Calculated properties

LiSbP2O7 [C2] by HSE06 → theoretical least direct gap 4.55 eV, theoretical band gap with spin-orbit coupling 4.50 eV
Cr3B7O13Cl [F-43c] by HSE06 → theoretical least direct gap 4.62 eV
Na2LiScF6 [P21/c] by HSE06 → theoretical least direct gap 9.71 eV, theoretical band gap with spin-orbit coupling 9.70 eV
InSi3C3N [Pm] by HSE06 → theoretical least direct gap 3.57 eV, theoretical band gap with spin-orbit coupling 3.17 eV
Rb4Au2BrCl [P2/m] by HSE06 → theoretical least direct gap 3.36 eV, theoretical band gap with spin-orbit coupling 3.24 eV, theoretical least direct gap with spin-orbit coupling 3.34 eV
MgTiN2 [I41/amd] by HSE06 → theoretical least direct gap 0.75 eV, theoretical band gap with spin-orbit coupling 0.74 eV, theoretical least direct gap with spin-orbit coupling 0.74 eV
MnTeS4 [P2/m] by HSE06 → theoretical least direct gap 0.37 eV
Ni3Sb4O6F6 [I-43m] by HSE06 → theoretical least direct gap 4.46 eV, theoretical band gap with spin-orbit coupling 4.27 eV
O'3-sodium nickelate by HSE06 → theoretical least direct gap 2.54 eV
SrBiCoRuO6 [Pc] by HSE06 → theoretical least direct gap 2.01 eV
FrTl2Cl3 [I4/mmm] by HSE06 → theoretical least direct gap 3.98 eV, theoretical band gap with spin-orbit coupling 3.72 eV, theoretical least direct gap with spin-orbit coupling 3.72 eV
stibiotantalite (TaSbO4) by HSE06 → theoretical least direct gap 4.21 eV, theoretical band gap with spin-orbit coupling 4.16 eV [experiment: band gap 3.7 eV (powder, diffuse reflectance)]
K2NiZr2F12·6H2O [P21/c] by r²SCAN+U → theoretical least direct gap 5.46 eV
NbVFe2Sb2 [Pm] by HSE06 → theoretical least direct gap 0.24 eV
CsSbO(OH)4 [P-1] by GW (G0W0@r²SCAN) → theoretical least direct gap 6.78 eV, quasiparticle weight at valence top 0.78, quasiparticle weight at conduction bottom 0.85, theoretical band gap with spin-orbit coupling 6.74 eV, theoretical least direct gap with spin-orbit coupling 6.79 eV
C15H14N2O4 [C2/c] by HSE06 → theoretical least direct gap 4.67 eV, theoretical band gap with spin-orbit coupling 4.67 eV